First-principles data

Task: estimate the PBEsol result for TaNb2BiO10 (Cm) (at a pressure of 8 GPa).
Answer: calculated E_g 1.17 eV

Task: estimate the r2SCAN result for Hf3FeNi12 (P4/mmm).
Answer: N(E_F) with SOC 0.25 per eV per atom and cohesive energy with SOC 5.22 eV atom⁻¹

Task: estimate the r2SCAN result for ScFeC2 (P4/nmm).
Answer: root-mean-square displacement of Sc along one axis at 298 K 0.064 Å, root-mean-square displacement of Fe along one axis at 298 K 0.066 Å and root-mean-square displacement of C along one axis at 298 K 0.073 Å

Q: What does HSE06 give for C20H14MnO10 (P-1)?
A: The calculated minimum direct band gap is 2.38 eV.

Task: estimate the r2SCAN+rVV10 with HSE06 band edges result for the Ba2TiO4(010) [P21/c]/Zn2SnO4(101) [Imma] [spinel (111)] heterojunction.
Answer: VBO (Ba2TiO4 relative to Zn2SnO4) -0.29 eV and CBO (Ba2TiO4 relative to Zn2SnO4) 2.65 eV

Q: What does r2SCAN+rVV10 give for Cs2UHfS6 (R-3m)?
A: The average atomic basin volume of cesium from Bader analysis is 35.3 Å^3, the average atomic basin volume of uranium from Bader analysis is 17.3 Å^3, the average atomic basin volume of hafnium from Bader analysis is 12.4 Å^3 and the average atomic basin volume of sulfur from Bader analysis is 30.3 Å^3.

Task: estimate the r2SCAN+rVV10 and r2SCAN result for defect chalcopyrite HgIn2Te4.
Answer: largest squared electromechanical coupling factor for thickness-shear vibration 1.8 %, maximum effective transverse piezoelectric coefficient e_31,f 0.23 C/m² and energy harvesting figure of merit in the optimum orientation 0.43 GPa

Task: estimate the r2SCAN result for In4Al3P5As2 (R3m) (at a pressure of 6 GPa).
Answer: average volume per atom 22.4 Å³ per atom

Q: What does r2SCAN give for SiO2 (I-43m)?
A: The number of electrons in occupied 3p states per Si atom is 0.9, the occupied Si 3p band center relative to the valence band maximum is -4.48 eV, the number of electrons in occupied 2p states per O atom is 5.2 and the occupied O 2p band center relative to the valence band maximum is -2.63 eV.

Task: estimate the r2SCAN+rVV10 result for Sr2AuAs (R-3m).
Answer: B/G ratio 1.78, v_l 3.17 km s⁻¹, sound velocity v_T (shear mode) 1.80 km s⁻¹, mean sound velocity v_m 2.00 km s⁻¹, Debye temperature 188 K and minimum lattice thermal conductivity 0.38 W m-1 K-1

Q: What does r2SCAN give for HfCu2Zn (P63/mmc)?
A: The Cu–Zn nearest-neighbor distance is 2.50 Å and the Hf–Cu nearest-neighbor distance is 2.66 Å.

Q: What does r2SCAN give for CeIrGe3 (I4mm)?
A: The G-modulus is 51.8 GPa, the elastic modulus is 134 GPa, the ν is 0.30, the theoretical density is 9.30 g/cc, the bulk modulus is 111 GPa and the universal anisotropy index (5G_V/G_R + K_V/K_R − 6) is 0.15.

Task: estimate the r2SCAN+U result for the (110) face of Y2MnO4(AsO4) (I-4m2) (terminated by 2 O, with YMn beneath, from the bulk band edges).
Answer: CBM depth below vacuum 5.23 eV

Q: What does r2SCAN+rVV10 with HSE06 band edges give for the Sn_Sb defect in Na2AuSb (Cmcm)?
A: The number of unpaired electrons in the 0 charge state is 1 and the number of unpaired electrons in the -1 charge state is 0.00.

Task: estimate the r2SCAN result for Zr4NiGa3 (Pmm2).
Answer: bulk elastic modulus 127 GPa

Task: estimate the r2SCAN+D3(BJ) result for InAlCl6 (C2) (uniaxial strain ε = +1.5% along [100]).
Answer: average volume per atom 24.4 Å³ per atom

Q: What does DD-RSH-CAM give for the H_i defect in Sr5Ga6O14 (P21/c)?
A: The (+/-) defect level above the top of the valence band is 5.26 eV and the (+/-) defect level below the bottom of the conduction band is 1.37 eV.

Task: estimate the r2SCAN result for PdCu4Au (P21/m).
Answer: interband imaginary permittivity ε″ at 3 eV 7.8 and interband imaginary permittivity ε″ at 5 eV 5.2

Task: estimate the r2SCAN result for Sc5Al2Bi (I4/mcm).
Answer: DOS(E_F) 0.65 per eV per atom

Q: What does r2SCAN give for ScAgTe2 (P-421m)?
A: The theoretical density is 6.284 g/cc, the average nearest-neighbour interatomic distance is 2.847 Å, the lattice constant a is 6.931 Å, the lattice constant c is 4.489 Å and the ⟨d_NN⟩ (Te site, 5-fold coordination) is 2.913 Å.

Task: estimate the r2SCAN result for TiIrPdCu (F-43m).
Answer: optical dielectric constant (real part, 633 nm) 2.8 and imaginary part of the dielectric constant at a wavelength of 633 nm 21

Task: estimate the r2SCAN result for U2PH2Se (P-3m1).
Answer: U–H nearest-neighbor distance 2.25 Å, U–P nearest-neighbor distance 2.89 Å and H–Se nearest-neighbor distance 2.97 Å

In the lab, ZrCoSb (F-43m) shows a bulk modulus of 135 GPa.
Q: What does B3LYP give for half-Heusler ZrCoSb?
A: The bulk elastic modulus is 136 GPa.

Task: estimate the r2SCAN result for Sc4Ir5In (P4/mmm).
Answer: N(E_F) with SOC 0.15 per eV per atom